First-principles data

Formula & Symmetry & Functional & Result & measured \\
\hline
CaGaCl3 & R-3, rhombohedral & HSE06 & theoretical direct band gap 4.59 eV & - \\
CsNa2Bi & Pmmn, orthorhombic & HSE06 & theoretical direct band gap 0.49 eV & - \\
CsPbBrCl2 & P4/mmm & HSE06 & theoretical direct band gap 2.29 eV & CsPbBrCl2 (alloy, Pnma): band gap = 2.88 eV \\
CsNaO & P4/nmm, tetragonal & HSE06 & theoretical direct band gap 3.10 eV & - \\
orthorhombic CaGe2O5 & - & r²SCAN & theoretical direct band gap 3.78 eV & - \\
antifluorite rubidium selenide & Fm-3m, cubic & HSE06 & theoretical direct band gap 2.98 eV & - \\
Li3LuO3 & P21/c, monoclinic & HSEsol & theoretical direct band gap 6.38 eV; ρ 5.86 g/cc; energy relative to competing phases 16 meV/atom & - \\
LiTl2CoF6 & P-3m1, trigonal & r2SCAN+U & theoretical direct band gap 3.28 eV & - \\
Li3MgZn2As3 & Imm2, orthorhombic & r2SCANh & theoretical direct band gap 1.98 eV; ρ 4.12 g/cc; energy relative to competing phases 13 meV/atom & - \\
RaAsS3 & P21/c, monoclinic & HSE06 & theoretical direct band gap 3.31 eV; theoretical band gap in the presence of spin-orbit coupling 3.31 eV & - \\
Ra3SnSeS3 & R3m, rhombohedral & HSE06 & theoretical direct band gap 2.21 eV & - \\
AgInGeSe4 & I-4, tetragonal & HSE06 & theoretical direct band gap 1.88 eV & - \\
YAuCl6 & C2 & HSE06 & theoretical direct band gap 2.28 eV & - \\
Cs2TiGe3O9 & P63/m & HSE06 & theoretical direct band gap 5.07 eV & - \\
orthorhombic lead(II) bromide & - & HSE06 & theoretical direct band gap 4.17 eV & band gap = 4.1 eV (8 K, two-photon excitation spectroscopy) \\
barium orthotitanate (Ba2TiO4) & Fmm2, orthorhombic & HSE06 & theoretical direct band gap 3.82 eV & - \\
mercury(II) tungstate (HgWO4) & C2/c, monoclinic & r2SCAN+rVV10 & theoretical direct band gap 2.95 eV & - \\
Cs3KCdSe3 & P31c, trigonal & HSE06 & theoretical direct band gap 2.77 eV & - \\
CsCuZn2Te3 & P42/mmc, tetragonal & HSE06 & theoretical direct band gap 1.36 eV & - \\
Ba3SiO4I2 & C2/c & PBE & theoretical direct band gap 4.12 eV & - \\
BeGeN2 & I-42d & HSE06 & theoretical direct band gap 4.53 eV; ρ 4.98 g/cc; energy relative to competing phases 8 meV/atom & BeGeN2 (Pmc21): band gap = 4.9 eV (powder, diffuse reflectance) \\
ZrSe2 & P-3m1 & HSE06+D3 & theoretical direct band gap 1.56 eV; ρ 5.81 g/cc; energy relative to competing phases -86 meV/atom & smallest direct gap = 1.61 eV, density = 5.48 g/cm³ (hexagonal) \\
AgI2 & P21/c, monoclinic & HSE06 & theoretical direct band gap 1.98 eV & - \\
cristobalite-type boron phosphate & - & r²SCAN & theoretical direct band gap 8.47 eV & - \\
chalcopyrite copper aluminum sulfide & I-42d, tetragonal & HSEsol & theoretical direct band gap 3.07 eV; ρ 3.54 g/cc; energy relative to competing phases -79 meV/atom & band gap = 3.5 eV (optical absorption and thermoreflectance), density = 3.47 g/cm³ (chalcopyrite) \\
LaInSiO5 & C2/c, monoclinic & HSE06 & theoretical direct band gap 5.65 eV; ρ 5.68 g/cc; energy relative to competing phases 45 meV/atom & - \\
lead aluminate (PbAl2O4) & Ama2, orthorhombic & HSE06 & theoretical direct band gap 5.03 eV & - \\
TiSnS3 & Pnma & HSE06 & theoretical direct band gap 0.85 eV & - \\
Ba3BiBr3 & Pm-3m & HSE06 & theoretical direct band gap 1.48 eV & - \\
CsTlHfF6 & P3m1 & HSE06 & theoretical direct band gap 7.29 eV & - \\
cubic perovskite cesium lead trichloride & - & HSE06 & theoretical direct band gap 2.65 eV & - \\
PbBiHg2F7 & P1, triclinic & HSE06 & theoretical direct band gap 4.08 eV; theoretical band gap in the presence of spin-orbit coupling 3.84 eV; ρ 6.97 g/cc; energy relative to competing phases 33 meV/atom & - \\